DFT results

rVV10 run on triclinic C10H6Te2 [P-1] finished: computed energy band gap = 1.78 eV
r2SCAN+rVV10 run on C2H8ClNS [P21/c] finished: computed energy band gap = 5.07 eV
HSE06 run on monoclinic SnCd2Ag4GeS8 [Pm] finished: computed energy band gap = 1.61 eV
SCAN run on hexagonal zirconium(IV) selenide (ZrSe2) [P63/mmc] (remark: doubtful: the gap is so narrow that the bands may be crossed or inverted) finished: computed energy band gap = 0.06 eV [expt.: ZrSe2 (1T, P-3m1): band gap 1.1 eV]
mBJ run on orthorhombic calcium dioxide (CaO2) [Pna21] finished: computed energy band gap = 5.88 eV
HSE06 run on monoclinic IrAuS2 [C2/c] finished: computed energy band gap = 1.43 eV
HSE06 run on triclinic C8H10N4NiO6S2 [P-1] finished: computed energy band gap = 3.58 eV
HSE06 run on tetragonal HgFr2F4 [I4/mmm] finished: computed energy band gap = 3.69 eV
PBE0 run on GdBi2O4Cl [P4/mmm], -3% biaxial strain in the (001) plane finished: computed energy band gap = 3.41 eV [expt.: unstrained GdBi2O4Cl (P4/mmm): band gap 2.34 eV (powder, diffuse reflectance)]
r2SCAN run on monoclinic dibarium trisilicate (Ba2Si3O8) [P21/c] finished: computed energy band gap = 5.22 eV
HSE06 run on olivine-type TbNaGeO4 (remark: 4f levels left out) finished: computed energy band gap = 5.46 eV
HSE06 run on CuC4N10H10Cl2 [P-1] finished: computed energy band gap = 3.33 eV
HSE06 run on BeCO3 [P4122] finished: computed energy band gap = 8.11 eV
HSE06 run on orthorhombic GaSm3O6 [Cmc21] (remark: 4f levels left out) finished: computed energy band gap = 5.31 eV
r2SCAN run on orthorhombic Co2CaGeN [Cmcm] finished: computed energy band gap = 0.00 eV
HSE06 run on rhombohedral Np3UCs4Se8 [R-3m] finished: computed energy band gap = 0.65 eV
HSE06 run on tetragonal AlCaSr2N3 [P4/mmm] finished: computed energy band gap = 0.00 eV
HSEsol run on trigonal GaIn2PSb2 (11-20) [P3m1], 4.4 Å slab finished: computed energy band gap = 1.84 eV
HSE06 run on LiCaAlSb2 [P3m1] finished: computed energy band gap = 0.69 eV
r2SCAN run on orthorhombic IrPTe [Pca21] finished: computed energy band gap = 0.94 eV
r2SCAN+rVV10 run on tetragonal ZnAgBa4 [P4/mmm] finished: computed energy band gap = 0.00 eV
DD-r2SCANH with spin-orbit coupling run on α-gallium germanium telluride finished: computed energy band gap = 0.86 eV
OFR2 run on rhombohedral RbGeP [R3m] finished: computed energy band gap = 0.79 eV
HSE06 run on Rb4PtC2I2 [C2/m] finished: computed energy band gap = 1.73 eV